Computed values

PBEsol+DMFT gives TaNiPt in C2/m, #12 an electronic heat capacity coefficient of 3.645 mJ/(mol K²). PBEsol+DMFT predicts that CoPtNi2 in P4/mmm has an electronic heat capacity coefficient of 60.88 mJ/(mol K²). PBEsol+DMFT gives CoNi₄Al₅ in P3m1, #156 (at 4 GPa) an electronic heat capacity coefficient of 21.99 mJ/(mol K²). PBEsol+DMFT predicts that HfV₂C₂ in P3m1, #156 (on the lattice of HfTi2C2) has an electronic heat capacity coefficient of 16.130 mJ/(mol K²). PBEsol+DMFT predicts that MnP-type nickel monosilicide (NiSi) in Pnma, #62 has an electronic heat capacity coefficient of 1.188 mJ/(mol K²). When it is measured, the Sommerfeld coefficient is 1.73 mJ/(mol K²). PBEsol+DMFT gives ordered Ni₃In₀.₅Al₀.₂₅Ga₀.₂₅ in I4/mmm, #139 (-2.4% biaxial strain in the (001) plane, other dimensions held) an electronic heat capacity coefficient of 20.540 mJ/(mol K²). PBEsol+DMFT predicts that La₂Mo₂C₃ in C2/m, #12 (+3% biaxial strain in the (100) plane) has an electronic heat capacity coefficient of 4.914 mJ/(mol K²). PBEsol+DMFT gives TaNb₂Cd₂ in I4/mmm, #139 an electronic heat capacity coefficient of 6.535 mJ/(mol K²). PBEsol+DMFT predicts that MoNi₃ in Pm-3n, #223 has an electronic heat capacity coefficient of 3.336 mJ/(mol K²). PBEsol+DMFT predicts that A15 Nb3Al in Pm-3n has an electronic heat capacity coefficient of 20.936 mJ/(mol K²). Experiment gives Nb3Al (Pm-3n) a Sommerfeld coefficient of 30 mJ/(mol K²) (A15, unirradiated, derived from upper critical field slope, Hc2 slope and resistivity). PBEsol+DMFT gives SmSc2Pd3 in P4/mmm an electronic heat capacity coefficient of 11.142 mJ/(mol K²). PBEsol+DMFT predicts that Sc₂FeAuC in P4/mmm, #123 (at 4 GPa) has an electronic heat capacity coefficient of 10.595 mJ/(mol K²). PBEsol+DMFT gives the (111) facet of Ti₆Sn₂O in Fm-3m, #225 (14.3 Å film) an electronic heat capacity coefficient of 35.055 mJ/(mol K²). PBEsol+DMFT predicts that Rh in P63/mmc has an electronic heat capacity coefficient of 3.924 mJ/(mol K²). Experimentally, Rh (fcc, Fm-3m) has a Sommerfeld coefficient of 4.7 mJ/(mol K²). PBEsol+DMFT predicts that Nb2Co3Al in Cmmm has an electronic heat capacity coefficient of 21.072 mJ/(mol K²). PBEsol+DMFT gives Ti₂VC₃ in P4/mmm, #123 an electronic heat capacity coefficient of 6.138 mJ/(mol K²). PBEsol+DMFT gives MoCo₃NiSi₇ in Pmm2, #25 an electronic heat capacity coefficient of 8.28 mJ/(mol K²). PBEsol+DMFT predicts that Ag₃RhCo₆ in P3m1, #156 has an electronic heat capacity coefficient of 174.3 mJ/(mol K²). PBEsol+DMFT gives WTiSi₂ in Imm2, #44 an electronic heat capacity coefficient of 3.520 mJ/(mol K²). PBEsol+DMFT gives Zr3NbIn2C2 in P3m1 an electronic heat capacity coefficient of 7.080 mJ/(mol K²). PBEsol+DMFT predicts that the (111) facet of Co₈N in Fm-3m, #225 (4.1 Å film) has an electronic heat capacity coefficient of 239.04 mJ/(mol K²). PBEsol+DMFT gives the (101) surface of LaCoSb2 in P4/nmm (8.0 Å film) an electronic heat capacity coefficient of 18.412 mJ/(mol K²). PBEsol+DMFT gives the (11-20) facet of BaTiH₄ in R-3m, #166 (3.4 Å film) an electronic heat capacity coefficient of 26.532 mJ/(mol K²). PBEsol+DMFT predicts that TiCoSi in Pnma (at 4 GPa) has an electronic heat capacity coefficient of 7.248 mJ/(mol K²). PBEsol+DMFT predicts that NbMo₃S₇Se in P3m1, #156 has an electronic heat capacity coefficient of 7.26 mJ/(mol K²). PBEsol+DMFT predicts that Sc₄RhAg₃ in P4/mmm, #123 has an electronic heat capacity coefficient of 15.112 mJ/(mol K²). PBEsol+DMFT gives NbPdSi in Pnma (-2.4% biaxial strain in the (010) plane) an electronic heat capacity coefficient of 4.230 mJ/(mol K²). PBEsol+DMFT predicts that NbGa3 in I4/mmm has an electronic heat capacity coefficient of 1.584 mJ/(mol K²). PBEsol+DMFT predicts that a (100)-oriented slab of YMnFeGe₂ (about 8 Å thick, with Cu for the outermost Mn) has an electronic heat capacity coefficient of 35.930 mJ/(mol K²). PBEsol+DMFT gives MgIrNiGa in F-43m, #216 an electronic heat capacity coefficient of 5.012 mJ/(mol K²). PBEsol+DMFT gives MoWPt₄Ni₃ in Cm, #8 an electronic heat capacity coefficient of 13.392 mJ/(mol K²). PBEsol+DMFT predicts that YRuZn₄ in F-43m, #216 has an electronic heat capacity coefficient of 12.414 mJ/(mol K²).